First-principles data

Q: What does r2SCAN+U give for Sr₆Co₂RuO₁₂ [C2/m]?
A: The volume is 13.3 Å³ per atom.

Q: What does HISS+SOC give for ScHfRuNi [F4̄3m]?
A: The volume is 16.1 Å³ per atom.

Task: estimate the r²SCAN result for CeB₁₂H₁₂ [P31c].
Answer: volume 9.7 Å³ per atom

Q: What does vdW-DF3-opt2 give for NbV₅ [Cmmm]?
A: The volume is 13.9 Å³ per atom.

Measurements on CsCl (Fm-3m) find a volume of 43.24 Å³/atom (diffraction).
Q: What does r²SCAN give for rock-salt CsCl?
A: The volume is 43.0 Å³ per atom.

Q: What does BEEF-vdW give for BaLa₃ [P4/mmm]?
A: The volume is 41.8 Å³ per atom.

Task: estimate the HSE06+D3(BJ) result for WSSe [R3m] (+1% equibiaxial strain in (0001)).
Answer: volume 17.9 Å³ per atom

Experiment gives CuTlSe2 (I-42d) a volume of 24.81 Å³/atom (diffraction).
Task: estimate the GGA-PBEsol result for CuTlSe₂ [P4̄m2].
Answer: volume 25.2 Å³ per atom

Measurements on unstrained CuNbO3 (C2/m) find a volume of 13.54 Å³/atom (diffraction).
Task: estimate the r²SCAN result for CuNbO3 [C2/m] (+1% biaxial strain in the (001) plane).
Answer: volume 14.0 Å³ per atom

Q: What does HISS give for Ba₂Ni₃Ga [Pmm2]?
A: The volume is 23.3 Å³ per atom.

Q: What does GGA-PBEsol give for TiPtSi [F4̄3m] (+1% equibiaxial strain in (110))?
A: The volume is 16.8 Å³ per atom.

Task: estimate the r²SCAN result for MnNi₂InN [P4/mmm].
Answer: volume 12.0 Å³ per atom

Q: What does rVV10 give for BiAs₇S₁₂ [Pm] (+0.8% equibiaxial strain in (010))?
A: The volume is 23.5 Å³ per atom.

As measured, BaB2O4 (R3c) has a volume of 13.92 Å³/atom (323 K, diffraction).
Q: What does r²SCAN give for β-BBO (BaB₂O₄)?
A: The volume is 13.8 Å³ per atom.

In experiments on Fe2NiGa (Fm-3m), the volume is 12.07 Å³/atom (diffraction).
Task: estimate the LDA result for Fe₂NiGa [F4̄3m].
Answer: volume 11.0 Å³ per atom

Q: What does r²SCAN give for Zr2CoPdCu2In2 [P-4m2]?
A: The volume is 16.6 Å³ per atom.